Simulation summary

rhombohedral Mg3IrO6 (R-3) was studied in r2SCAN, where its constant-volume heat capacity at 50 K equals 16 J/(mol K), its constant-volume heat capacity at 100 K equals 61 J/(mol K), its constant-volume heat capacity at 200 K equals 143 J/(mol K), its constant-volume heat capacity at 298 K equals 186 J/(mol K), its constant-volume heat capacity at 600 K equals 230 J/(mol K) and its constant-volume heat capacity at 1000 K equals 242 J/(mol K).
Within r2SCAN, tetragonal Mn8N (P42/mnm) is found to have a convex hull distance ΔE_hull of 16 meV per atom, a cohesive energy Ec of 3.56 eV atom⁻¹, a density of states at the Fermi level of 0.60 per eV per atom, a γ_band of 12.78 mJ/(mol K²) and a density of 6.15 g/cm^3.
orthorhombic Co2Ge (dicobalt germanide) (Pnma) was studied in r2SCAN+DMFT at 600 K with a fixed double counting, where its magnetic-ion contribution to the states at the poorer edge of the DMFT gap (0 if there is no gap or a wide band sets it) equals 0.00 % and its electronic heat capacity coefficient by DMFT equals 17.46 mJ/(mol K²).
WRh2Al (P4/mmm) was studied in PBEsol+DMFT, where its linear specific heat coefficient γ equals 2.556 mJ/(mol K²).
Within r2SCAN, rhombohedral SrIrCuGa (R3m) is found to have a convex hull distance ΔE_hull of 58 meV per atom, a cohesive energy Ec of 4.31 eV atom⁻¹, a density of states at the Fermi level of 0.47 per eV per atom, a γ_band of 4.40 mJ/(mol K²), a density of 8.02 g/cm^3 and an energy of formation including the spin-orbit interaction of -0.389 eV atom⁻¹.
NdMgNi4H7 (F-43m) was studied in r2SCAN, where its convex hull distance ΔE_hull equals 100 meV per atom, its density of states at the Fermi level equals 0.35 per eV per atom, its γ_band equals 10.8 mJ/(mol K²), its density equals 6.13 g/cm^3 and its net magnetic moment excluding 4f moments equals 0.00 μB per formula unit.
SrPd2Ge2 (I4/mmm) was studied in r2SCAN, where its S_vib(50 K) equals 30.5 J/(mol K), its S_vib(100 K) equals 82.0 J/(mol K), its S_vib(200 K) equals 156.0 J/(mol K), its S_vib(298 K) equals 203.0 J/(mol K), its S_vib(600 K) equals 288.5 J/(mol K) and its S_vib(1000 K) equals 352.0 J/(mol K).
A (1 1 0)-oriented surface of tetragonal Ni4Zn (I4/m) (3.9 Å film) was studied in PBEsol+DMFT, where its linear specific heat coefficient γ equals 115.75 mJ/(mol K²).
CaLaCuAg (F-43m) was studied in r2SCAN, where its convex hull distance ΔE_hull equals 52 meV per atom, its cohesive energy Ec equals 3.38 eV atom⁻¹, its density of states at the Fermi level equals 0.74 per eV per atom, its γ_band equals 7.00 mJ/(mol K²) and its density equals 5.87 g/cm^3.
Within PBEsol+DMFT, hexagonal Ta2VN3 (P63/mmc) is found to have a linear specific heat coefficient γ of 8.148 mJ/(mol K²).
Within PBEsol, antifluorite disodium selenide (Na2Se) is found to have a mean linear thermal expansivity at room temperature of 26.11 ×10⁻⁶ K⁻¹, a Gruneisen gamma at room temperature of 1.314, a heat capacity at room temperature under constant pressure of 74.04 J/(mol K) and an entropy at 298.15 K of 110.70 J/(mol K).
Within r2SCAN, cubic double perovskite barium zinc tungstate (Ba2ZnWO6) is found to have a S_vib(50 K) of 20 J/(mol K), a S_vib(100 K) of 72 J/(mol K), a S_vib(200 K) of 167 J/(mol K), a S_vib(298 K) of 243 J/(mol K), a S_vib(600 K) of 398 J/(mol K) and a S_vib(1000 K) of 521 J/(mol K).
tetragonal LaY2MgCo (P4/mmm) was studied in r2SCAN, where its convex hull distance ΔE_hull equals 114 meV per atom, its cohesive energy Ec equals 3.71 eV atom⁻¹, its density of states at the Fermi level equals 1.30 per eV per atom, its γ_band equals 15.30 mJ/(mol K²) and its density equals 4.50 g/cm^3.
tetragonal Mg3Co2Ga (P4/mmm) was studied in PBEsol+DMFT, where its linear specific heat coefficient γ equals 21.816 mJ/(mol K²).
Within r2SCAN, orthorhombic V2Ru3Pt3 (Pmmm) is found to have a convex hull distance ΔE_hull of 7 meV per atom, a cohesive energy Ec of 6.05 eV atom⁻¹, a density of states at the Fermi level of 0.48 per eV per atom, a γ_band of 9.12 mJ/(mol K²), a density of 14.76 g/cm^3 and an energy of formation including the spin-orbit interaction of -0.394 eV atom⁻¹.
orthorhombic CoPdSi2 (Pmc21) was studied in PBEsol+DMFT, where its linear specific heat coefficient γ equals 3.376 mJ/(mol K²).
orthorhombic Co5Ru (Amm2) was studied in r2SCAN, where its convex hull distance ΔE_hull equals 125 meV per atom, its cohesive energy Ec equals 4.86 eV atom⁻¹, its density of states at the Fermi level equals 0.80 per eV per atom, its γ_band equals 11.28 mJ/(mol K²) and its density equals 9.72 g/cm^3.
Within r2SCAN+rVV10, trigonal HfTi2Se6 (P-31m) is found to have a convex hull distance ΔE_hull of 13 meV per atom, a cohesive energy Ec of 5.01 eV atom⁻¹, a density of states at the Fermi level of 0.05 per eV per atom, a γ_band of 1.08 mJ/(mol K²), a density of 5.96 g/cm^3 and an energy of formation including the spin-orbit interaction of -1.372 eV atom⁻¹.
A (1 0 1)-oriented surface of tetragonal CsCo2S2 (I4/mmm) (10.7 Å film) was studied in PBEsol+DMFT, where its linear specific heat coefficient γ equals 63.10 mJ/(mol K²).
A (11-20)-oriented surface of rhombohedral Co2AgAl4 (R-3m) (4.2 Å film) was studied in PBEsol+DMFT, where its linear specific heat coefficient γ equals 60.914 mJ/(mol K²).
Within PBEsol+DMFT, the (11-20) surface of Hf2ZrTiN4 (R-3m) (4.7 Å film) is found to have a linear specific heat coefficient γ of 12.288 mJ/(mol K²).
FeSi-type chromium monosilicide (CrSi) was studied in PET-OMAD-S (machine-learned potential), where its lowest optical phonon frequency at Γ (imaginary shown as negative) equals 177.2 cm-1, its mean linear thermal expansivity at room temperature equals 8.703 ×10⁻⁶ K⁻¹, its Gruneisen gamma at room temperature equals 1.800, its heat capacity at room temperature under constant pressure equals 42.94 J/(mol K) and its entropy at 298.15 K equals 42.82 J/(mol K). In the lab, CrSi (P213) shows a linear thermal expansion coefficient of 11.3 10⁻⁶/K (293 to 1043 K), a heat capacity of 45.1 J/(mol K) (298 K) and a standard entropy of 42.28 J/(mol K) (298.15 K).
MnPtSi2 (P21) was studied in PBEsol+DMFT, where its linear specific heat coefficient γ equals 21.504 mJ/(mol K²).
Within r2SCAN, tetragonal MgTaSn (P4/nmm) is found to have a convex hull distance ΔE_hull of 49 meV per atom, a cohesive energy Ec of 4.43 eV atom⁻¹, a density of states at the Fermi level of 0.36 per eV per atom, a γ_band of 2.58 mJ/(mol K²), a density of 8.54 g/cm^3 and an energy of formation including the spin-orbit interaction of -0.120 eV atom⁻¹.
Within r2SCAN, Th2Ni17-type Gd2Zn17 is found to have a convex hull distance ΔE_hull of 0.0 meV per atom, a cohesive energy Ec of 2.01 eV atom⁻¹, a density of states at the Fermi level of 0.22 per eV per atom, a γ_band of 9.9 mJ/(mol K²) and a density of 8.01 g/cm^3.
Within r2SCAN, tetragonal Ba2Mg4Zn3Al (P-4m2) is found to have a convex hull distance ΔE_hull of 89 meV per atom, a cohesive energy Ec of 1.99 eV atom⁻¹, a density of states at the Fermi level of 0.56 per eV per atom, a γ_band of 13.2 mJ/(mol K²) and a density of 3.71 g/cm^3.
monoclinic U2Pu3NbN6 (C2/m) was studied in r2SCAN, where its convex hull distance ΔE_hull equals 0.0 meV per atom, its cohesive energy Ec equals 6.21 eV atom⁻¹, its density of states at the Fermi level equals 0.29 per eV per atom, its γ_band equals 8.3 mJ/(mol K²), its density equals 13.55 g/cm^3 and its energy of formation including the spin-orbit interaction equals -1.588 eV atom⁻¹.
Within r2SCAN, α-KYW (KYW2O8) is found to have a constant-volume heat capacity at 50 K of 42 J/(mol K), a constant-volume heat capacity at 100 K of 104 J/(mol K), a constant-volume heat capacity at 200 K of 184 J/(mol K), a constant-volume heat capacity at 298 K of 226 J/(mol K), a constant-volume heat capacity at 600 K of 274 J/(mol K) and a constant-volume heat capacity at 1000 K of 289 J/(mol K). As measured, it has a heat capacity of 247.6 J/(mol K) (300 K).
Within r2SCAN+rVV10, glassy germanium-tellurium-selenium (22 at.% Ge, 39 at.% Te and 39 at.% Se) (remark: a learned potential made the glass) is found to have a phonon contribution to the entropy at room temperature of 5.35 k_B per atom and a zero-point vibrational energy (ZPVE) of 23.8 meV per atom.
GdRu2P2 (I4/mmm) was studied in r2SCAN, where its cohesive energy Ec equals 5.79 eV atom⁻¹, its density of states at the Fermi level equals 0.30 per eV per atom, its γ_band equals 3.55 mJ/(mol K²) and its density equals 8.87 g/cm^3.
Within PBEsol+DMFT, cubic Sc3FeSn (Pm-3m) is found to have a linear specific heat coefficient γ of 7.695 mJ/(mol K²).
monoclinic Tl3Cr2PuSe6 (C2/m) was studied in r2SCAN+rVV10, where its convex hull distance ΔE_hull equals 36 meV per atom, its cohesive energy Ec equals 3.78 eV atom⁻¹, its density of states at the Fermi level equals 0.08 per eV per atom, its γ_band equals 2.3 mJ/(mol K²), its density equals 7.93 g/cm^3 and its energy of formation including the spin-orbit interaction equals -0.870 eV atom⁻¹.